Cu2GeTe2S in Imm2
functional: HSE
calculated energy gap: 0.0 eV

Fe5B2Si in I4/mcm, uniaxial strain ε = +2.4% along [100]
functional: r²SCAN-L
calculated energy gap: 0.0 eV
measured: unstrained Fe5B2Si (I4/mcm): band gap 0 eV (metallic, no gap)

Tl2CdPbBr6 in R3, in the unit cell of Tl2SrPbBr6
functional: HSE
calculated energy gap: 3.1 eV

GaIrO4 in I41md
functional: HSE
calculated energy gap: 1.0 eV

BaCu2Sb2Se6 in P-1, (010) face, thickness t = 13.6 Å
functional: HISS
calculated energy gap: 1.5 eV

Cd3Y4Fe2 in P2/m, FM ordering
functional: HISS
calculated energy gap: 0.0 eV

In4GaAl3P8 in P-4m2
functional: HSE
calculated energy gap: 2.3 eV

NaBO2 in R-3c
functional: r²SCAN+D4
calculated energy gap: 5.0 eV